First-principles data

* cryolite-type Na3CrF6: Boltzmann equation in r2SCAN+U average frequency-normalised phonon broadening at 300 K from r2SCAN+U Boltzmann transport calculations 9.75 %
* C26H26O2N10S14 (P-1, #2): HSE06+D3 calculated Eg^dir 1.57 eV, mass density 1.67 g/cm3, ΔE vs. competing phases 294 meV/atom
* Rb2RuF8 (C2/m, #12): r2SCAN Rb 4p PDOS per atom integrated over occupied states 6.0, VBM-referenced center of mass of the occupied Rb 4p partial DOS -7.16 eV, Ru 4d PDOS per atom integrated over occupied states 5.2, VBM-referenced center of mass of the occupied Ru 4d partial DOS -4.28 eV, F 2p PDOS per atom integrated over occupied states 5.5, VBM-referenced center of mass of the occupied F 2p partial DOS -2.46 eV
* Cu, under uniaxial strain of +1.5% in the [001] direction: GFN1-xTB (tight binding) cell volume per atom 14 Å3/atom; vs experimental value: unstrained Cu (Fm-3m): volume 11.60 Å³/atom (diffraction)
* Sr2CaAsN (Imma, #74), holes: r2SCAN with spin–orbit coupling (remark: The undoped crystal's own electrons and holes change the coefficient by 10 μV/K or more up to 10¹⁸ per cm³ at 900 K, and the second set's often at heavier doping and lower temperature too. Those values hang on the gap, and on giving electrons and holes the same relaxation time. r2SCAN usually makes a gap too narrow. HSE06 gives these bands a gap of 1.09 eV) maximum PF/τ at 300 K with a Seebeck coefficient of at least 100 μV/K in magnitude 3.1 ×10¹⁰ W/(m K² s)
* Ir2GaAl3 (Pmc21, #26): r2SCAN interband part of Im ε(ω) at a photon energy of 0.5 eV 16, interband part of Im ε(ω) at a photon energy of 0.75 eV 11, interband part of Im ε(ω) at a photon energy of 1 eV 11, interband part of Im ε(ω) at a photon energy of 1.25 eV 11, interband part of Im ε(ω) at a photon energy of 1.5 eV 9.4, interband part of Im ε(ω) at a photon energy of 2 eV 11
* ferroelectric orthorhombic HfO2(110)/cubic Fe(110): r2SCAN+rVV10 (remark: this method missed its lab check) ion-clamped dielectric constant of the film perpendicular to its plane 4.78
* CsCaTiCl6 (C2, #5): r2SCAN+U+rVV10 effective density of states for holes at T = 300 K 3.6e+20 cm^-3, spacing between the uppermost valence band and the next one of like spin 1.82 eV, depth of the opposite-spin valence-band top below the VBM 1.90 eV
* As2Se (P-3m1): r2SCAN+rVV10 reflectance at 450 nm 63 %, reflectance at 550 nm 58 %, reflectance at 633 nm 57 %, reflectance at 650 nm 56 %
* Li(110) on CaF2(110) (fluorite structure): r2SCAN+rVV10 interlayer distance at the interface 2.61 angstrom
* C8H6N2O2 (P-1, #2): r2SCAN+rVV10 C11 17.3 GPa, C12 9.6 GPa, C13 10.1 GPa, C22 43.4 GPa, C23 18.9 GPa, C33 30.8 GPa
* BaSrPdGa (R3m, #160), 4 GPa: PBEsol DOS near EF (about ±0.2 eV) 0.898 states/eV per atom, average Fermi velocity 3.168 10⁵ m/s
* Mg2ScSbO6 (R3, #146), neutral Sb vacancy (V_{Sb}), 40-atom simulation cell, with respect to the elemental phases: PBEsol energy of formation 13.2 eV
* Cr0.75Zr0.25N (Fm-3m, #225), random alloy: r2SCAN ΔH_mix 90.4 meV/atom, ΔH_mix/[x(1 − x)] 0.964 eV per shared site, mass density 6.37 g/cm3, relative excess volume V^E/V_Vegard 2.9 %
* Y2Pt3AuAl4 (P-4m2): r2SCAN cell volume per atom 19 Å3/atom
* Hf3Zr5N8 (R-3m, #166), C incorporated on the N sublattice (C_{N}) (next to 3 Hf and 3 Zr), sublattice concentration 1/16: N12 DOS near EF (about ±0.4 eV) 0.301 states/eV per atom
* Rb3YAc2O6 (C2/m, #12): r2SCAN electron mass in a direction 7° away from the perpendicular to the b–c plane 0.44 m0, me* along b 0.46 m0, electron mass 7° off the c-axis 0.50 m0
* SnSe2 (I-42d, #122): r2SCAN+rVV10 calculated band-gap energy 1.5 eV; vs experimental value: SnSe2 (P-3m1): band gap 1.31 eV (indirect absorption edge at 5-300 K)
* Ca3Ni7Ag2 (R-3m, #166): r2SCAN with spin–orbit coupling spin magnetization μ₀M 0.11 T
* NiPt5Cu4Ga2 (C2/m, #12): r2SCAN mean nearest-neighbour (NN) distance of nickel for a coordination number of 12 2.657 angstrom, mean nearest-neighbour (NN) distance of platinum for a coordination number of 12 2.676 angstrom
* Hf4AuInC2 (P-6m2, #187): r2SCAN reflectance at 450 nm 40 %, reflectance at 550 nm 47 %, reflectance at 633 nm 47 %, reflectance at 650 nm 47 %
* Sr3Al2Si4 (C2/m, #12): r2SCAN CIE L* 62, CIELAB a* (+ red, − green) 1, b* value -11, CIELAB chroma C* 11
* Ir2GeSi (Pmn21): r2SCAN unscreened free-electron (Drude) plasma energy 4.74 eV, lowest bare plasma energy over all polarisations 2.99 eV, lowest plasmon energy 21.57 eV, absorptance averaged over the solar spectrum in the opaque limit 53 %, luminous transmittance of a 10 nm thick film 36 %, spectral extent of optical hyperbolicity 0.42 eV
* LaMg2Sn2 (I4/mmm, #139): r2SCAN C11 90.0 GPa, C12 34.9 GPa, C13 37.3 GPa, C33 82.8 GPa, C44 16.4 GPa, C66 33.1 GPa